| Formula | Space group | Theory | Result | measured |
|---|---|---|---|---|
| BaScMg2 | P4/mmm | DFT (r2SCAN) | Sc magnetic moment 0.22 μB | - |
| GdGa | Cmcm | DFT (r2SCAN) | Gd magnetic moment 7.25 μB; Ga magnetic moment -0.04 μB | ordered moment = 6.7 μB (for Gd, 3.6 K, neutron powder diffraction) |
| TaMnNi4 | F-43m | DFT (r2SCAN) | Ta magnetic moment -0.21 μB; Mn magnetic moment 3.74 μB; Ni magnetic moment 0.35 μB | - |
| LiMn5CoP4 | Amm2 | DFT (r2SCAN) | Co magnetic moment -0.28 μB | - |
| Mn2CrO5 | P2/c | r2SCAN+U | Cr magnetic moment 2.39 μB | - |
| Mn3O5F | P-1 | r2SCAN+U | F magnetic moment 0.03 μB | - |
| Li2MnCrF6 | P1 | r2SCAN+U | Mn magnetic moment 4.23 μB; Cr magnetic moment -3.10 μB | - |
| CrNi7 | P4/mmm | DFT (r2SCAN) | Cr magnetic moment -2.56 μB | - |